DFT results

A random mixed crystal of ScCoxPt1−xSi (x = 0.75) (space group Pnma, orthorhombic) was studied in r2SCAN meta-GGA, where its V/N equals 15.1 Å3/atom.
Within r2SCAN+rVV10, orthorhombic Ta3Cu2AuZn6 (space group Cmmm, orthorhombic) is found to have a V/N of 14.5 Å3/atom.
Within r2SCAN meta-GGA, rhombohedral RbLi2PBr6 (space group R-3, rhombohedral) is found to have a V/N of 31.7 Å3/atom.
monoclinic Sc2Nb4Sn3C3 (space group C2/c, monoclinic) was studied in r2SCAN meta-GGA, where its V/N equals 16.3 Å3/atom.
orthorhombic Fe6Al3VSi2 (space group Cmmm, orthorhombic) (+1.6% axial strain in the [001] direction) was studied in DFT (PBEsol), where its V/N equals 11.0 Å3/atom.
Within r2SCAN+rVV10, monoclinic GdPdSi3 (space group P2/m, monoclinic) is found to have a V/N of 17.9 Å3/atom.
tetragonal ordered BaMg1.5Zn0.5Ge2 (space group P-4m2, tetragonal) was studied in r2SCAN meta-GGA, where its V/N equals 23.9 Å3/atom.
In experiments on GaAs (F-43m), the volume is 22.59 Å³/atom (diffraction). zinc-blende GaAs was studied in r2SCAN meta-GGA, where its V/N equals 22.7 Å3/atom.
Within r2SCAN meta-GGA, cubic ordered PuAs0.25P0.75 (space group Pm-3m, cubic) is found to have a V/N of 24.0 Å3/atom.
Within DFT (PBEsol), monoclinic ordered Mg0.625Zn0.375S (space group Pm, monoclinic) is found to have a V/N of 21.3 Å3/atom.
rhombohedral ordered CdS0.2Se0.2Te0.6 (space group R3m, rhombohedral) was studied in r2SCAN meta-GGA, where its V/N equals 31.9 Å3/atom.
When C8H8Br2CoN2S2 (C2/c) is measured, the volume is 13.54 Å³/atom (293 K, diffraction). monoclinic C8H8Br2CoN2S2 (space group C2/c, monoclinic) was studied in r2SCAN+rVV10, where its V/N equals 12.9 Å3/atom.